Computed values

formula	symmetry	observed	theory	result
BaSrZnAs2	#36	-	r²SCAN	na 3.093; index of refraction for b-polarized light 3.057; index of refraction for c-polarized light 3.085
PtP2S6	C2	-	r²SCAN	refractive index with the optical electric field at polar angle 1° from the z-axis and azimuthal angle 0° from the x-axis 2.285; refractive index with the optical electric field at polar angle 89° from the z-axis and azimuthal angle 180° from the x-axis 3.158; index of refraction for b-polarized light 3.173
moly disulfide	#187	MoS2 (layered, uniaxial, P63/mmc): refractive index = 4.07 (at 1550 nm, in the basal plane, spectroscopic ellipsometry); MoS2 (molybdenite, P63/mmc): refractive index = 4.7 (at 589.3 nm)	r2SCAN and r2SCAN+rVV10	no 3.772; index of refraction for c-polarized light 2.244
Sr3WN4	Pmn21	-	r²SCAN	na 2.153; index of refraction for b-polarized light 2.134; index of refraction for c-polarized light 2.158